Calculated properties

crystal  space group  functional  local spin moment on Fe [Bohr magnetons]  measured
FeBr₂  No. 164  BEEF-vdW  3.52  ordered moment 3.9 μB (for Fe)
Fe3Si  Fm-3m  LAK  2.85  ordered moment 2.3 μB (DO3, for Fe, B site, neutron diffraction)
orthorhombic FeYO₃  -  PBEsol  3.44  -
Fe₂As  No. 129  r2SCAN0  3.55  ordered moment 2.05 μB (Cu2Sb type, for Fe, M(II) site)